- Mo$_2$Ba$_3$O$_9$ (R-3c): DD-r²SCANH with spin-orbit coupling calculated electronic band gap 5.13 eV
- V$_3$TiO$_8$ (Cc): HSE06 calculated electronic band gap 1.86 eV
- ordered CaTe$_{0.25}$S$_{0.75}$ (R3m): r²SCAN+rVV10 calculated electronic band gap 2.54 eV
- Sn$_2$Ge$_3$C (Cm): HSE12s calculated electronic band gap 0.00 eV
- ordered BiIn$_{0.5}$Ga$_{0.5}$O$_3$ (P2$_1$/c): HSE06 calculated electronic band gap 3.98 eV
- aluminum phosphate (P2$_1$): GW (G0W0 from r²SCAN) calculated electronic band gap 9.57 eV; vs measured: AlPO4 (phase not stated): optical gap = 8.1 eV
- NiLaO$_3$ (R-3c): BLYP calculated electronic band gap 0.00 eV; vs measured: band gap = 0 eV (a metal, no gap)
- ScBi$_2$S$_4$Br (P2$_1$/m): r²SCAN+rVV10 calculated electronic band gap 2.14 eV
- Al$_2$B$_4$SbPAs$_4$ (Cm): HSE06 calculated electronic band gap 0.82 eV
- Co$_5$DyP$_3$ (Pnma): r2SCAN (remark: 4f levels left out) calculated electronic band gap 0.00 eV
- Ag$_3$CuPd$_2$ (P-1): r2SCAN calculated electronic band gap 0.00 eV
- PuRb$_5$O$_6$ (C2/m): HSE06 calculated electronic band gap 3.47 eV
- Ti$_2$Co$_3$Si (P-3m1): MS1 calculated electronic band gap 0.00 eV
- Tl$_2$Po$_5$ (C2/m): HSE06 calculated electronic band gap 0.00 eV
- CrNi2 (P63/mmc), on the lattice of CrRh2: HSE06 calculated electronic band gap 0.00 eV
- Sn$_2$Pt$_2$NbSc (Pmn2$_1$): HSE06 calculated electronic band gap 0.90 eV
- Zr5C2N3 (P-6m2): optB86b-vdW calculated electronic band gap 0.00 eV
- Zn$_2$SiS$_4$ (I-4): HSE06 calculated electronic band gap 3.80 eV
- lead(II) oxide (Cmce), using the SnO cell parameters: rev-vdW-DF2 calculated electronic band gap 1.58 eV; vs measured: unstrained PbO (α-PbO litharge, tetragonal, P4/nmm): band gap = 1.92 eV
- ordered Mg$_{0.5}$Zn$_{0.5}$S$_{0.75}$Te$_{0.25}$ (Amm2), at a pressure of 2 GPa: PBEsol calculated electronic band gap 0.99 eV
- AlKSeTe (I2$_1$2$_1$2$_1$), uniaxially strained by +3.6% along [010], zero transverse strain: r2SCAN calculated electronic band gap 2.92 eV
- β-dicalcium silicate (P2$_1$/c): GW (G0W0 from r²SCAN) calculated electronic band gap 7.85 eV
- La$_2$Ca$_3$Te$_2$O$_{12}$ (P2$_1$/c): HSE06 calculated electronic band gap 5.38 eV
- Cu$_2$SrKCl$_6$ (P-1): HSE06 calculated electronic band gap 0.00 eV
- BaNb2O6 (Pbam): PBEsol calculated electronic band gap 2.62 eV; vs measured: BaNb2O6 (C2221): band gap = 3.77 eV (powder, diffuse reflectance)
- RuTl$_2$NaF$_6$ (Fm-3m): r2SCAN calculated electronic band gap 0.84 eV
- AgCuHgGeTe4 (I-4): HSE06 calculated electronic band gap 0.23 eV
- Sc6Sn2N (Fm-3m): mBEEF calculated electronic band gap 0.00 eV
- Ga$_3$Al$_2$N$_3$As$_2$ (C2): HSE06 calculated electronic band gap 2.03 eV
- NaTmS2O8 (P21/m), (010) surface, 3.4 Å film: HISS calculated electronic band gap 4.69 eV
- MgCd$_5$S$_4$TeSe (Pm): LC-ωPBE calculated electronic band gap 6.28 eV
- Cm$_5$Ru$_2$O$_{12}$ (C2/m): HSE06 calculated electronic band gap 1.71 eV